Calculated properties

[SevenNet-l3i5 (machine-learned potential)] Hg₃S₂Se [Cc, No. 9]: lowest optical phonon frequency at Γ (imaginary shown as negative) = 21.56 cm^-1
[r2SCAN] intermetallic La₆IrSn₂ [P-62m, No. 189]: average Bader volume of La = 27.8 Å3, average Bader volume of Ir = 35.2 Å3, average Bader volume of Sn = 42.0 Å3
[r2SCAN+rVV10 with HSE06 band edges] tetragonal MoO₂(101) contact on wurtzite-derived Zn₂PN₃(100), fit 2 (remark: this method failed a lab check: a barrier's change between two metals on one substrate): n-SBH = 1.79 eV, p-SBH = 2.42 eV
[r2SCAN] Mg3TeO6 [R-3], (11-20) surface: surface semilocal IP = 6.15 eV, depth of the conduction band minimum below the vacuum level in semilocal DFT = 2.15 eV
[r2SCAN] SnIrS (tin iridium sulfide) [P2₁/c, No. 14]: EFG tensor eigenvalue Vzz for Sn = -35.8 ×10²¹ V/m², asymmetry parameter of the electric field gradient at Sn = 0.19, EFG tensor eigenvalue Vzz for S = 2.40 ×10²¹ V/m², asymmetry parameter of the electric field gradient at S = 0.73, magnitude of the S quadrupole coupling constant = 4.03 MHz, highest zero-field quadrupole resonance frequency of the S nuclei = 2.19 MHz
[r2SCAN] Pd2PtAl [Fmmm]: calculated bandgap energy = 0.0 eV
[HSE06] SiO(SO3) [Pna21]: calculated direct gap Eg^dir = 6.82 eV
[r2SCAN with HSE06 band edges] Ba₃Al₂F₁₂ (barium aluminum fluoride) [Pnnm, No. 58], interstitial F: number of singly occupied orbitals in the +1 charge state = 0.00, number of singly occupied orbitals in the 0 charge state = 1, number of singly occupied orbitals in the -1 charge state = 0.00
[HSE06] KSmGeSe₄ [P2₁, No. 4] (remark: 4f levels left out): calculated direct gap Eg^dir = 2.58 eV [experimental value: band gap 2.2 eV]
[r2SCAN] Y₂Pd₉Sb (yttrium palladium antimonide) [P4/mmm, No. 123]: bulk modulus K = 146 GPa
[r2SCAN] Rb₄ThMo₄O₁₆ (rubidium thorium molybdenum oxide) [C2/c, No. 15]: calculated direct gap Eg^dir = 4.08 eV, calculated Eg^SOC = 4.08 eV
[r2SCAN] LaZn₂AlGe (lanthanum zinc aluminum germanide) [P4/nmm, No. 129]: wavelength of the reflectance dip = 460 nm, minimum reflectance of the dip = 54 %
[r2SCAN] SrPbCdO₂Br₂ [Cm, No. 8], constrained to the BaPbCdO₂Br₂ lattice: lowest optical phonon frequency at Γ (imaginary shown as negative) = 46.27 cm^-1
[r2SCAN] Sc4Mg3Ag [P4/mmm]: resistivity–mean free path product along the worst axis = 19.1 ×10⁻¹⁶ Ω m²
[r2SCAN+rVV10] C₃₄H₃₂CoN₆O₆ [P-1, No. 2]: bulk modulus K = 18 GPa
[r2SCAN] Nb4Mo11B20 [Immm]: average Bader volume of Nb = 10.8 Å3, average Bader volume of Mo = 12.6 Å3, average Bader volume of B = 8.0 Å3
[PBEsol] beta-cobalt monoaluminide, [110]–[001] shear strain: +1.2%: lowest optical phonon frequency at Γ (imaginary shown as negative) = 331.5 cm^-1
[r2SCAN + SOC] ScSe2 [C2/m] (remark: The undoped crystal's own electrons and holes change the coefficient by 10 μV/K or more up to 10¹⁸ per cm³ at 900 K, and the second set's often at heavier doping and lower temperature too. Those values hang on the gap, and on giving electrons and holes the same relaxation time. r2SCAN usually makes a gap too narrow. HSE06 gives these bands a gap of 1.90 eV): thermoelectric power of the undoped crystal at 900 K = -176 μV K⁻¹
[r2SCAN] ScHf₅N₆ (scandium hafnium nitride) [C2/m, No. 12]: formation enthalpy = -2.0 eV/atom
[a test of r2SCAN's magnetic order (no splitting calculated)] Eu₂OsH₆ (europium osmium hydride) [Fm-3m, No. 225] (remark: not an altermagnet): average altermagnetic spin splitting (HSE06) = 0.000 eV
[HSE06] LiScGa₂Cl₆ (lithium scandium gallium chloride) [P2₁/c, No. 14]: calculated bandgap energy = 4.0 eV
[r2SCAN] MnGa2S3O [P1]: conduction-band effective mass = 0.25 m_e
[r2SCAN with HSE06 band edges] Ba₃(BO₃)As [P6₃/mmc, No. 194], Fe-on-Ba substitution, 2b lattice site, (x, y, z) = (0, 0, 0.25), growth limit where this defect forms most easily: midgap formation energy = 2.79 eV
[PBEsol] zirconium orthogermanate (ZrGeO₄) [Cmmm, No. 65]: hole effective mass mh* harmonically averaged over directions = 1.695 m_e, Voigt–Reuss–Hill shear modulus = 107.3 GPa, VRH-averaged elastic modulus E = 276.6 GPa, ν_VRH = 0.288, longitudinal acoustic velocity (polycrystalline average) = 7.981 km s⁻¹
[r2SCAN] intermetallic MoMnIr₂ [P4/mmm, No. 123]: shear modulus G = 164 GPa, modulus of elasticity = 406 GPa, Poisson ratio (ν) = 0.24, density = 15.8 g/cm3, K = 259 GPa, universal anisotropic index = 0.46
[r2SCAN + SOC] Ti3Ni4Sb4 [I-42m], holes (remark: The undoped crystal's own electrons and holes change the coefficient by 10 μV/K or more up to 10¹⁸ per cm³ at 600 K and up to 10²⁰ at 900 K, and the second set's often at heavier doping and lower temperature too. Those values, of which some even have their sign reversed, hang on the gap, and on giving electrons and holes the same relaxation time. HSE06 gives these bands a gap of 0.81 eV): S at carrier concentration 1e+18 cm⁻³ and T = 600 K = 559 μV K⁻¹, S at carrier concentration 1e+19 cm⁻³ and T = 600 K = 542 μV K⁻¹, S at carrier concentration 1e+20 cm⁻³ and T = 600 K = 350 μV K⁻¹, S at carrier concentration 1e+21 cm⁻³ and T = 600 K = 176 μV K⁻¹
[r2SCAN] intermetallic NiAgAu₄ [P4/mmm, No. 123]: density = 16.2 g/cm3
[r2SCAN] Y2MgCu2 [P4/mbm]: r.m.s. amplitude of thermal vibration of Y along the c-axis at T = 298 K = 0.107 Å, u_rms,⊥c(Y, 298 K) = 0.111 Å, r.m.s. amplitude of thermal vibration of Mg along the c-axis at T = 298 K = 0.133 Å, u_rms,⊥c(Mg, 298 K) = 0.113 Å, r.m.s. amplitude of thermal vibration of Cu along the c-axis at T = 298 K = 0.125 Å, u_rms,⊥c(Cu, 298 K) = 0.112 Å
[r2SCAN] SrCaAl₄O₈ (strontium calcium aluminum oxide) [Imm2, No. 44], calculated at 600 K: lattice thermal conductivity along the a axis = 2.2 W/m·K, b-direction phonon thermal conductivity kph = 2.3 W/m·K, c-axis lattice thermal conductivity = 2.2 W/m·K
[r2SCAN + SOC] LiVCl₃ (lithium vanadium chloride) [C2/m, No. 12]: V orbital moment for magnetization along the b axis = -0.024 μB
[r2SCAN] intermetallic Ti₄AgIn₃ [I4/mmm, No. 139]: density of states at the Fermi level = 0.35 per eV per atom
[r2SCAN+D3(BJ)] W₂Mo₂S₅Te₃ [P3m1, No. 156], ε_[11-20] = -1.6%, uniaxial: calculated Eg^dir = 0.748 eV